First-principles data

Er2Rh3Ge [R-3m, #166] was studied in r2SCAN (remark: 4f moments left out), where its net magnetization equals 0.00 μ_B/atom.

Within PBE, TiNiSi-type LaPtSn [Pnma] is found to have a net magnetization of 0.00 μ_B/atom.

As measured, YCu (Pm-3m) has a bulk modulus of 70.5 GPa (single crystal, from single-crystal elastic constants). Within PBEsol, YCu [Pm-3m, #221] is found to have a bulk elastic modulus of 78 GPa.

RuIr4PtBe4 [P4/mmm] was studied in PBEsol, where its ρ equals 16.10 g/cm3 and its density of states at the Fermi level equals 0.41 per eV per atom.

Experimentally, SiO2 (P42/mnm) has a bulk modulus of 298 GPa (stishovite, isothermal, Birch-Murnaghan fit with K' = 0.7, static compression X-ray diffraction). Within PBEsol, stishovite (SiO2) is found to have a bulk elastic modulus of 294 GPa.

Within PBEsol, VFe2In [Fm-3m, #225] is found to have a formation enthalpy of 0.03 eV per atom.

Within r2SCAN, Li2PbSnF6 [R3m] is found to have a ρ of 5.89 g/cm3, a signed distance to the hull of all other phases (positive above) of 24 meV atom⁻¹ and a cohesive energy of 4.19 eV per atom.

Within r2SCAN+rVV10, KCrO2 [R-3m, #166] is found to have a calculated minimum direct energy gap of 2.95 eV.